Compound & Space group & Case & Method & Remark & Top optical phonon [cm⁻¹] & experimental value \\
\hline
Ga2S3 & Imm2 & - & DFT-PBEsol & without LO-TO splitting & 394 & Ga2S3 (Cc): highest zone-centre phonon = 411 cm⁻¹ (powder, infrared spectroscopy) \\
CuMgPdSn & F-43m & - & optB88-vdW & without LO-TO splitting & 250 & - \\
fluorite-type strontium dichloride & No. 225 & +1% biaxial strain in the (001) plane & PBE+D3(BJ) & without LO-TO splitting & 184 & - \\
double perovskite barium magnesium tungstate & No. 225 & at 10 GPa & DFT-PBEsol & without LO-TO splitting & 858 & Ba2MgWO6 (Fm-3m) at ambient pressure: highest zone-centre phonon = 813 cm⁻¹ (powder, Raman) \\
rock-salt LiCl & Fm-3m & at 2.5 GPa & PET-OMAD-S (machine-learned potential) & without LO-TO splitting & 234 & LiCl (Fm-3m): highest zone-centre phonon = 201 cm⁻¹ (film, far-infrared transmission) \\
NaCl-type barium monosulfide & - & +1.5% biaxial strain in the (111) plane & DFT-PBEsol & without LO-TO splitting & 142 & unstrained BaS (Fm-3m): highest zone-centre phonon = 150 cm⁻¹ (infrared reflection TO mode) \\
NaReO4 & I41/a & - & r2SCAN+rVV10 & without LO-TO splitting & 992 & - \\
tetragonal RuNiGe2 & No. 123 & - & DFT-PBEsol & without LO-TO splitting & 258 & - \\